DFT results

HISS predicts that IrRhPt4Al6 (space group I4/mmm) has a volume of 14.0 Å³ per atom.
r²SCAN predicts that Y2ZrGa2 (space group P4/mbm) has a shear modulus of 47.3 GPa, a Young's modulus of 118 GPa, a Poisson ratio of 0.25, a density of 5.74 g/cm³, a hydrostatic bulk modulus of 77.8 GPa and a universal anisotropy index of 0.39.
vdW-DF-cx gives Nb2NiSe6 (space group P-3m1) a density of 6.68 g/cm³, an energy above competing phases of 15 meV/atom and a states at Fermi level of 0.63 per eV per atom.
HISS+SOC gives TiSe (space group P-6m2) a volume of 16.5 Å³ per atom. In experiments on TiSe (P63/mmc), the volume is 17.06 Å³/atom (diffraction).
r²SCAN shifted to the HSE06 gap gives PrHo3S6 (space group P2_1/m) (remark: 4f levels left out) a calculated onset above band gap of 0.67 eV, an onset of direct absorption at 10 per μm of 3.83 eV, a direct absorption at 589 nm of 0.050 per μm and an efficiency of an ideal solar cell 0.5 μm thick by direct absorption of 10.2 %.
r²SCAN gives α-WB (space group I4_1/amd) a shear modulus of 221 GPa and a Young's modulus of 551 GPa. In experiments on WB (β, orthorhombic Bf CrB-type, Cmcm), the Young's modulus is 608 GPa.
r²SCAN+rVV10 gives K2ThP2 (space group P-3m1) a hole mass (in the ab plane) of 1.1 m_e and a hole mass (along c) of 8.5 m_e.
r²SCAN with HSE06 band edges gives a chlorine-on-oxygen substitution in In7GeIrO8 (space group F-43m) (reduced coordinates (0.88, 0.88, 0.88), position 16e) (remark: further charges may be stable) a transition level above valence band (+1/0) of 1.38 eV and a transition level below conduction band (+1/0) of 0.01 eV.
r²SCAN predicts that TiSnSe (space group P4/nmm) has a formation energy of -0.57 eV per atom.
r²SCAN predicts that YRh3Sn2 (space group P6mm) has an electrons per atom (filled shells, Y 4d) of 1.8, a band centre from the Fermi level (filled shells, Y 4d) of -2.71 eV, an electrons per atom (filled shells, Rh 4d) of 8.5, a band centre from the Fermi level (filled shells, Rh 4d) of -2.54 eV, an electrons per atom (filled shells, Sn 5s) of 1.3 and a band centre from the Fermi level (filled shells, Sn 5s) of -8.28 eV.
HSE06 predicts that Cu vacancy in Cu2HfSe3 (space group C2/m) (site 4i at 0.29 0 0.56) has a transition level above valence band (0/-1) of 0.04 eV and a transition level below conduction band (0/-1) of 1.23 eV.
r²SCAN+U predicts that CaCoTeO5 (space group C2/c) has a quadrupole coupling size (Co) of 45.7 MHz, a highest NQR line (Co) of 9.60 MHz, a field gradient Vzz (Te) of 17.8 ×10²¹ V/m² and a field gradient's asymmetry (Te) of 0.46.
PBEsol gives a (110) slab of W3MoN4 (space group Pmn2_1) (8.1 Å thick film) a work function of 3.93 eV.
r²SCAN gives Zr4BN2 (space group Cmcm) an electrons per atom (filled shells, Zr 4d) of 2.7, a band centre from the Fermi level (filled shells, Zr 4d) of -2.61 eV, an electrons per atom (filled shells, B 2p) of 2.6, a band centre from the Fermi level (filled shells, B 2p) of -2.14 eV, an electrons per atom (filled shells, N 2p) of 4.1 and a band centre from the Fermi level (filled shells, N 2p) of -4.85 eV.
r²SCAN + SOC predicts that p-type conduction in NaI·2H2O (space group P-1) has a highest power factor over relaxation time (300 K) of 11 ×10¹⁰ W/(m K² s), a highest power factor over relaxation time (600 K) of 11 ×10¹⁰ W/(m K² s) and a highest power factor over relaxation time (900 K) of 9.5 ×10¹⁰ W/(m K² s).
HSE06 + SOC gives BeZnSi2As4 (space group I-4) a undoped Seebeck coefficient (a, 900 K) of -103 μV/K and a undoped Seebeck coefficient (c, 900 K) of -102 μV/K.
PBEsol predicts that Na2Te5 (space group C2/m) has a formation energy of -0.36 eV per atom.
r²SCAN predicts that a (0001) slab of 6H-Ba3InRu2O9 (top layer half a plane of In, then 3 O) has an outer atoms move out from slab middle (In) of 0.27 Å.
r²SCAN+rVV10 gives Ag2CdSnSe3S (space group Cm) an energy above hull of 18 meV/atom, a cohesive energy of 3.18 eV/atom, a density of 5.58 g/cm³ and a formation energy with spin-orbit coupling of -0.390 eV/atom.
r²SCAN predicts that Mg30CdZnO32 (space group P4/mmm) (temperature: 600 K) has a cubic forces at classical thermal displacements percent of harmonic of 17 and a four phonon percent of heat carrying phonons scattering of 7.
r²SCAN gives Ba3GeO5 (space group P-43m) an electronic permittivity of 3.43, an ionic permittivity of 12.5, a refractive index of 1.85, a birefringence of 0.000, a reflectance below the gap of 0.089 and an electronic polarisability of 18.4 Å³ per formula unit. Measurements on Ba3GeO5 (tetragonal) find a refractive index of 1.9 (at 589 nm, least principal value).
HSE06 predicts that a thin (100)-oriented layer of HfPt2Cu (thickness ≈ 8 Å, indexed as {110} in the underlying tetragonal cell) has a work function of 4.51 eV.
r²SCAN gives Li2Mg2RhPdZn2 (space group P-4m2) a reflectance (450 nm) of 59 %, a reflectance (550 nm) of 65 %, a reflectance (633 nm) of 74 % and a reflectance (650 nm) of 75 %.
HSE06 + SOC predicts that electrons in BaTeS2 (space group Imm2) has a highest power factor over relaxation time (with a coefficient of at least 100 microvolt per K, 300 K) of 6.8 ×10¹⁰ W/(m K² s).
rMS-RPBEl gives Ca3Al2P4 (space group C2/c) a calculated band gap of 1.59 eV.
r²SCAN gives Nd3BeCrS7 (space group P6_3) (temperature: 300 K) a lattice thermal conductivity within one 100 nm grain (a) of 1.2 W/(m K), a lattice thermal conductivity within one 100 nm grain (b) of 1.2 W/(m K) and a lattice thermal conductivity within one 100 nm grain (c) of 2.6 W/(m K).
r²SCAN predicts that neutral tin on the platinum site in ScPtNiSn (space group F-43m) (32-atom supercell) has a mean outward shift of the defect site's first shell of neighbours of 0.158 Å and a largest shift of a host atom of 0.621 Å.
PBEsol+D3(BJ) gives a neutral Zn vacancy (site 2 of 2) in MgZn2S3 (space group P63mc) (36-atom cell) (remark: doubtful: the moment doesn't fit the electron count, so bands are partly filled on this k-mesh) a net spin moment of the cell of 1.75 μB and a largest spin moment on one atom of 0.376 μB.
HSE06 gives Tm2CdGe2 (space group P4/mbm) a undoped Seebeck coefficient (300 K) of 0 μV/K, a undoped Seebeck coefficient (600 K) of 2 μV/K and a undoped Seebeck coefficient (900 K) of 6 μV/K.
r²SCAN+rVV10 gives C12H12Cu3N8 (space group P-1) an elastic constant (C44) of 12.0 GPa, an elastic constant (C55) of 25.6 GPa, an elastic constant (C66) of 20.4 GPa, an elastic constant (C14) of 4.7 GPa, an elastic constant (C15) of 5.7 GPa and an elastic constant (C16) of 5.2 GPa.
HSE06 predicts that SnAs2S2 (space group R-3m) has a calculated least direct gap of 1.31 eV.
PBEsol gives 4H-ZnS a volume of 19.2 Å³ per atom. As measured, ZnS (P63mc) has a volume of 19.81 Å³/atom (4-layer polytype, diffraction).